Calculated properties

When rock-salt lanthanum monosulfide is calculated with PBEsol, the Poisson's ratio (Hill average) is 0.292, the longitudinal speed of sound in a polycrystal is 5.050 km/s, the transverse speed of sound in a polycrystal is 2.736 km/s and the elastic Debye temperature is 313.1 K. In experiments on LaS (Fm-3m), the Debye temperature is 276 K (calorimetric, low-temperature specific heat).
We ran PBEsol on Ta₄CoRh (F-43m, No. 216) (remark: not the ground state; doubtful) and found that its Poisson's ratio (Hill average) is 0.325, its longitudinal speed of sound in a polycrystal is 4.391 km/s, its transverse speed of sound in a polycrystal is 2.234 km/s and its elastic Debye temperature is 291.2 K.